Values from experiment

| formula | unit-cell volume, experimental |
|---|---|
| La2O2Te (tetragonal, I4/mmm, 10 atoms per cell) | 222.4 Å³, or 22.24 Å³ per atom |
| Fe2AgS3 (Cmce, Z = 8, diffraction) | 977.3 Å³, or 20.36 Å³ per atom |
| SrAlF5 (P21/c, 56 atoms per cell, 295 K, diffraction) | 714.7 Å³, or 12.76 Å³ per atom |
| C3H2O (P-1, 24 atoms per cell, diffraction) | 235 Å³, or 9.79 Å³ per atom |
| AuTi3 (A15, Pm-3n, 8 atoms per cell) | 132.2 Å³, or 16.52 Å³ per atom |
| K6HgS4 (P63mc, Z = 2, diffraction) | 659 Å³, or 29.95 Å³ per atom |
| MnSc2S4 (spinel, Fd-3m, 56 atoms per cell) | 1199 Å³, or 21.41 Å³ per atom |
| RhBi (B8, P63/mmc, Z = 2) | 81.6 Å³, or 20.40 Å³ per atom |
| C2H7N7 (Pnma, Z = 4, 273 K, diffraction) | 671.7 Å³, or 10.49 Å³ per atom |
| Na2O (fcc, Fm-3m, 12 atoms per cell, 298 K) | 171.9 Å³, or 14.32 Å³ per atom |
| RbFe2S3 (Cmcm, 24 atoms per cell, powder) | 562.1 Å³, or 23.42 Å³ per atom |
| NbFeTe2 (Pmna, Z = 4, diffraction) | 358 Å³, or 22.38 Å³ per atom |
| KIO4 (scheelite, I41/a, 24 atoms per cell, 303 K, X-ray powder diffraction) | 414.1 Å³, or 17.25 Å³ per atom |
| CsCl (CsCl type, Pm-3m, 2 atoms per cell, 298 K) | 68.92 Å³, or 34.46 Å³ per atom |
| MnClO3 (Cmc21, Z = 4, single crystal, single-crystal X-ray diffraction) | 361.3 Å³, or 18.07 Å³ per atom |
| CaV3O7 (Pnma, 44 atoms per cell, 225 K, diffraction) | 572.2 Å³, or 13.00 Å³ per atom |
| MnAg3I6O18 (P-1, Z = 1, 293 K, diffraction) | 416.5 Å³, or 14.88 Å³ per atom |
| La2Fe14B (tetragonal R2Fe14B, P42/mnm, Z = 4) | 966.7 Å³, or 14.22 Å³ per atom |
| C8H9ClN2 (P-1, 40 atoms per cell, 295 K, diffraction) | 413.4 Å³, or 10.34 Å³ per atom |
| Ba3BPO3 (P63/mmc, Z = 2, diffraction) | 354.1 Å³, or 22.13 Å³ per atom |
| Re3As7 (Im-3m, 40 atoms per cell, diffraction) | 662.2 Å³, or 16.55 Å³ per atom |
| CsFeF3 (hexagonal perovskite, P63/mmc, Z = 6) | 487.8 Å³, or 16.26 Å³ per atom |
| NaSmS2 (R-3m, hexagonal axes, Z = 3, powder, diffraction) | 284.9 Å³, or 23.75 Å³ per atom |
| Cs2ZnSn3Se8 (P212121, Z = 4, 293 K, diffraction) | 1817 Å³, or 32.44 Å³ per atom |
| NaTi2SiH4O9 (P42/mcm, 68 atoms per cell, diffraction) | 742.2 Å³, or 10.91 Å³ per atom |
| YbGa5Co (P4/mmm, Z = 1, 298 K, diffraction) | 118.1 Å³, or 16.87 Å³ per atom |
| UPb3 (AuCu3 type, Pm-3m, 4 atoms per cell) | 110 Å³, or 27.49 Å³ per atom |
| LaNiO3 (R-3c, hexagonal axes, 30 atoms per cell, 295 K, X-ray powder diffraction) | 338.7 Å³, or 11.29 Å³ per atom |
| Si (bc8, Ia-3, 16 atoms per cell) | 292.2 Å³, or 18.26 Å³ per atom |
| SrSe (B1, Fm-3m, Z = 4) | 241.3 Å³, or 30.17 Å³ per atom |
| CuCo2S4 (Fd-3m, Z = 8, 295 K, powder XRD) | 847.5 Å³, or 15.13 Å³ per atom |
| MgAg (CsCl type, Pm-3m, Z = 1, 298 K) | 36.26 Å³, or 18.13 Å³ per atom |